compound & symmetry & case & method & remark & result & measured \\
\hline
Sr$_{2}$Ir & Fm$\bar{3}$m, No. 225 & - & r²SCAN+rVV10 & - & magnetic moment per atom 0.0 μ_B/atom & - \\
SrCaMgAsP & Cmc2$_{1}$, No. 36 & - & r²SCAN+rVV10 & - & mean atomic volume 26 Å³/atom & - \\
La6Ga11TaO28 & C2 & - & r²SCAN & - & mean atomic volume 13 Å³/atom & - \\
CaLaAuSi3 & Fmmm & - & r²SCAN & - & Ca 3d PDOS at E$_{F}$ (states/eV/Ca atom) 0.36; La 5d PDOS at E$_{F}$ (states/eV/La atom) 1.20; La 4f PDOS at E$_{F}$ (states/eV/La atom) 0.069; Au 5d PDOS at E$_{F}$ (states/eV/Au atom) 0.11; Si 3p PDOS at E$_{F}$ (states/eV/Si atom) 0.20 & - \\
Ca$_{6}$HfO$_{8}$ & Fm$\bar{3}$m, No. 225 & Ca interstitial (Ca$_{i}$) & the study of a defect (r²SCAN, against HSE06's band edges, with one trapped carrier's self-interaction removed) & - & ΔE$_{f}$ of the defect at midgap under optimal growth conditions for its formation -2.85 eV; ΔE$_{f}$ of the interstitial (E$_{F}$ at mid-gap, μ of the pure element) -3.37 eV & - \\
La$_{6}$Sc$_{4}$Ga$_{3}$Al$_{2}$BO$_{24}$ & I$\bar{4}$, No. 82 & - & HSEsol & - & E$_{form}$ -3.3 eV per atom & - \\
alpha-Al$_{4}$SiC$_{4}$ & - & uniaxial strain ε = +2% along [0001] & MVS & - & theoretical E$_{g}$ 1.6 eV & unstrained Al4SiC4 (hexagonal wurtzite-type Al4SiC4, P63mc): band gap = 2.5 eV (phase modulated spectroscopic ellipsometry) \\
ordered Mg$_{0.25}$Cd$_{0.75}$Te & Amm2, No. 38 & Cd monovacancy (V$_{Cd}$), crystallographic site 2a located at 0, 0, 0.5 & r²SCAN+rVV10 with HSE06 band edges & further charges may be stable & luminescence band width at 300 K for capture of an electron by the defect with charge -1 0.31 eV & - \\